Computed values

La2Th in I4/mmm by r2SCAN meta-GGA -> cell volume per atom 35.3 Å3/atom
Ti4Nb13 in I4/m by r2SCAN meta-GGA -> total magnetic moment per atom 0.00 μ_B/atom
rock-salt TiC, at p = 9 GPa by DFT (PBEsol) -> resistivity ρ at 300 K 10.9 uOhm cm; vs expt.: TiC (face centered cubic, Fm-3m) at ambient pressure: resistivity = 60 μΩ cm (293 K)
full-Heusler LuPd2Sn by r2SCAN meta-GGA -> D_calc 11.36 g cm⁻³, cohesive energy (E_coh) 4.84 eV/atom, electronic DOS g(E_F) 0.398 per eV per atom
NaPaO3 in R3c by r2SCAN+rVV10 (remark: without LO-TO splitting) -> maximum zone-center phonon frequency (no LO-TO splitting) 791 1/cm
BiMg2AlO6 in C2 by r2SCAN meta-GGA -> cell volume per atom 11.7 Å3/atom
SnF3 in Fm-3m by r2SCAN meta-GGA -> cell volume per atom 20.6 Å3/atom
Cr2BS4 in Fd-3m by DFT (PBE) -> maximum local moment m_max 2.25 μ_B, magnetic polarization J 0.00 T, absolute spin polarisation at the Fermi level 0.0 %, energetic preference for ferromagnetism over the lowest-lying alternative ordering -23 meV per magnetic atom
Hf2SnS5 in P3m1 by DFT (PBE) -> D_calc 4.75 g cm⁻³, energy above the lowest-energy combination of other phases 36 meV/atom, cohesive energy (E_coh) 5.18 eV/atom
Hg2SeTe in Pmc21 by DFT (PBEsol) -> cell volume per atom 31.8 Å3/atom
antiperovskite MgCNi3, (001) plane strained biaxially by +1% by DFT (PBEsol) (remark: without LO-TO splitting) -> maximum zone-center phonon frequency (no LO-TO splitting) 629 1/cm
Gd2SnS5 in Pbam by r2SCAN meta-GGA -> cell volume per atom 21.2 Å3/atom; vs expt.: volume = 20.85 Å³/atom (293 K, diffraction)
Li4Al3GaC4 in P-43m by DFT (PBEsol) -> hole effective mass (harmonic mean over directions) 0.489 m₀, Voigt–Reuss–Hill shear modulus 134.9 GPa, Hill-averaged Young's modulus 302.1 GPa, maximum zone-centre phonon frequency ω_max of the modelled cell 668.1 1/cm, formation energy referenced to the F-43m phases of LiGaC and LiAlC 0.973 meV/atom, Poisson's ratio from the Hill-averaged bulk and shear moduli 0.120
Sr4InGe3 in Pmm2 by r2SCAN meta-GGA -> D_calc 4.62 g cm⁻³, energy above the lowest-energy combination of other phases 3 meV/atom, cohesive energy (E_coh) 3.34 eV/atom, electronic DOS g(E_F) 0.23 per eV per atom
hexagonal Li3P, (11-20) plane strained biaxially by +1% by r2SCAN meta-GGA -> average electron effective mass 0.31 m₀
Ca2Ni3Mn2O12 in C2/m by r2SCAN+U -> ΔH_f -1.70 eV/atom
Li3Lu(BO3)2 in P-3 by HSE06, of the electrons alone, at long wavelengths -> index of refraction (n) 1.662, refractive index anisotropy (Δn) 0.053
LaMn2Si2 in I4/mmm, double counting: fixed, kelvin: 600 by PBEsol+DMFT at 600 K with a fixed double counting -> magnetic-ion character at the poorer band edge in DMFT, set to 0 if gapless or if a wide band determines the gap 0.0 %
YNi2Al5 in Immm by DFT (PBE) -> total magnetic moment per atom 0.00 μ_B/atom
FeOCl-type ZrNI by r2SCAN+rVV10 -> D_calc 5.30 g cm⁻³, energy above the lowest-energy combination of other phases -130 meV/atom, cohesive energy (E_coh) 5.74 eV/atom; vs expt.: density = 5.31 g/cm³ (FeOCl type, X-ray density, X-ray powder diffraction)
Na2RuTaO6 in P2_1/c by r2SCAN meta-GGA -> D_calc 6.26 g cm⁻³, energy above the lowest-energy combination of other phases 17 meV/atom, cohesive energy (E_coh) 5.48 eV/atom
NiBr2, sheet, two layers, turned 180°, Br over a deeper Br by PBE+D3(BJ) -> total magnetic moment per atom 0.67 μ_B/atom
Lu3SnN in Pm-3m by r2SCAN meta-GGA -> B_0 106 GPa
hcp Re in P63/mmc, at 10 GPa by DFT (PBEsol) -> cell volume per atom 14.2 Å3/atom; vs expt.: Re (P63/mmc) at ambient pressure: volume = 14.71 Å³/atom (diffraction)